HSE06 predicts that GaCrF5 (C2/c) has a sizes of the largest moments within atomic spheres (Cr) of 3.12 μB. r²SCAN predicts that Y2Ir2Cu (Immm) has a reflectance (450 nm) of 49 %, a reflectance (550 nm) of 46 %, a reflectance (633 nm) of 48 % and a reflectance (650 nm) of 49 %. r2SCAN+U predicts that Mg₂MnF₆ (P4₂/mnm, no. 136) has an other spins edge below the valence band top of 2.87 eV and an other spins edge above the conduction band bottom of 0.49 eV. rVV10 gives GeSbTe₃ (R3m, no. 160) a formation energy of -0.07 eV per atom. PBEsol predicts that CoPt₂ (I4/mmm, no. 139) has a plasma energy (carriers by spin, majority) of 5.5 eV, a states at Fermi level (carriers by spin, majority) of 0.20 per eV per atom, an electron phonon coupling lambda (carriers by spin, majority) of 0.13, a transport electron phonon coupling (carriers by spin, majority) of 0.13, a plasma energy (carriers by spin, minority) of 4.4 eV and a states at Fermi level (carriers by spin, minority) of 0.70 per eV per atom. r2SCAN+rVV10 with HSE06 band edges gives interstitial H in BaYCuSe3 (Cmcm) (remark: further charges may be stable) a zero phonon line (hole capture at charge -1) of 1.21 eV, a relaxation energy (hole capture at charge -1) of 0.51 eV, a mean phonon energy (hole capture at charge -1) of 62 meV, a classical barrier to nonradiative capture (hole capture at charge -1) of 0.24 eV, an emission peak if radiative (hole capture at charge -1) of 0.70 eV and an emission width at 300 K (hole capture at charge -1) of 0.46 eV. r²SCAN predicts that HfFeAs (P4/nmm, no. 129) has a field gradient Vzz (As) of 5.31 ×10²¹ V/m², a field gradient's asymmetry (As) of 0.00, a quadrupole coupling size (As) of 40.0 MHz and a highest NQR line (As) of 20.0 MHz. r2SCAN+rVV10 gives DyBiBr₆ (C2, no. 5) an electron mass within layers of 2.5 m_e, an electron density of states mass of 5.3 m_e, an effective density of conduction states at 300 K of 3e+20 per cm³, a distance to the next conduction band of 0.04 eV, a hole mass of 2.0 m_e and a hole mass within layers of 1.9 m_e. r²SCAN gives Rb₅ThO₅ (C2/m, no. 12) a site moments (Th) of 0.06 μB. vdW-DF-C09 gives IrSi₂ (C2/m, no. 12) a density of states within about 0.4 eV of the Fermi level of 0.286 states/eV per atom. rVV10 gives GeBr₂ (P3̄m1, no. 164) a volume of 29.8 Å³ per atom. In experiments on GeBr2 (P21/c), the volume is 30.49 Å³/atom (diffraction). HSE06 predicts that alpha-SnSe has a calculated smallest direct gap of 1.381 eV. In the lab, it shows a smallest direct gap of 1.07 eV (orthorhombic (GeS-type, Pnma), single crystal, 20 K, photoreflectance). r2SCAN+rVV10 predicts that BaCa2F (Fd-3m) has a mean Bader charge (Ba) of 0.81 e, a mean Bader charge (Ca) of 0.10 e and a mean Bader charge (F) of -1.00 e. r²SCAN predicts that Ba₂Ca (R3̄m, no. 166) has a magnetic moment of 0.00 μB per atom. r2SCAN+rVV10 predicts that melt-quenched amorphous AlSiLaOxNy (Al:Si:La = 61:21:18, O:N = 60:40) (remark: a learned potential made the glass) has a density of 3.874 g/cm³, a Young's modulus of 145.781 GPa, a mean coordination of the cations of 4.690, a mean bond length of 2.012 Å and a formation energy of -2.482 eV/atom. r²SCAN gives MgHfPt2 (Cmcm) a calculated band gap of 0.00 eV. r2SCAN+U gives FePdO₄ (I4₁md, no. 109) a site moments (Fe) of 3.47 μB and a site moments (Pd) of 0.09 μB. r2SCAN+rVV10 predicts that Ba2Hg (I4/mmm) has a mean Bader charge (Ba) of 0.81 e and a mean Bader charge (Hg) of -1.62 e. HSE06 predicts that C on O's site in MgP2O6 (C2/c) (site 8f at 0.08 0.11 0.15) has a transition level above valence band (-1/-2) of 5.66 eV and a transition level below conduction band (-1/-2) of 2.08 eV. HSE06 predicts that C₂₆H₁₈Cl₆N₂O₂ (P1̄, no. 2) has a calculated band gap of 2.74 eV. r2SCAN+U predicts that Sr₂FeGe₂O₇ (P2₁2₁2, no. 18) has a gap slope with pressure of -6.5 meV/GPa, a calculated gap slope with log volume of 0.52 eV, a calculated least direct gap slope with log volume of 0.44 eV, a log moment slope with log volume of 0.05 and a hydrostatic bulk modulus of 79.8 GPa. r²SCAN predicts that RbCoScS3 (P21/m) has a field gradient Vzz (Rb) of -3.92 ×10²¹ V/m², a field gradient's asymmetry (Rb) of 0.66, a quadrupole coupling size (Rb) of 12.7 MHz, a highest NQR line (Rb) of 6.77 MHz, a field gradient Vzz (Co) of 4.08 ×10²¹ V/m² and a field gradient's asymmetry (Co) of 0.34. PBEsol gives Ru₃Ag₂NiAl₂ (P4/mmm, no. 123) a formation energy of 0.07 eV per atom. r²SCAN gives Nb₂Rh₉Zn (P4/mmm, no. 123) a quadrupole coupling size (Zn) of 3.62 MHz and a highest NQR line (Zn) of 1.09 MHz.